Calculated properties

At the MS-PBEl level, VWGe2Si2 (P4mm, tetragonal) shows a volume of 13.8 Å³ per atom. At the r2SCAN+U level, NiFe2PdO6 (R3, rhombohedral) shows a volume of 10.2 Å³ per atom. At the r2SCAN meta-GGA level, TiPtCu4 (F-43m, cubic) shows a volume of 12.7 Å³ per atom. In the lab, GeS2 (I-42d) shows a volume of 22.88 Å³/atom (diffraction). According to vdW-DF-cx, tetragonal GeS2 (I-42d) has a volume of 23.1 Å³ per atom. At the PET-OMat-S (machine-learned potential) level, Ba2CuAgSb2 (P-3m1, trigonal) (superlattice with 2/2 periodicity) shows a volume of 31.1 Å³ per atom. According to LDA+U, ZrFe2Si2 (I4/mmm) has a volume of 13.2 Å³ per atom. At the r2SCAN meta-GGA level, Sc3ZrC2S2 (P3m1, trigonal) shows a volume of 15.4 Å³ per atom. At the r2SCAN meta-GGA level, LaIrGe3 (I4mm, tetragonal) shows a volume of 20.0 Å³ per atom. Experiment gives BaAgP (P63/mmc) a volume of 25.76 Å³/atom (diffraction). At the r2SCAN meta-GGA level, BaAgP (P63/mmc, hexagonal) shows a volume of 26.1 Å³ per atom. Experimentally, PbSe (Fm-3m) at ambient pressure has a volume of 28.67 Å³/atom (298 K, diffraction). At the SCAN level, rock-salt PbSe (Fm-3m) (at 4 GPa) shows a volume of 27.2 Å³ per atom. At the GGA-PBEsol level, ordered MgSe0.5Te0.5 (I-42d, tetragonal) shows a volume of 29.5 Å³ per atom. According to WC, Al2CO (R-3m, rhombohedral) (P = 12 GPa) has a volume of 9.5 Å³ per atom.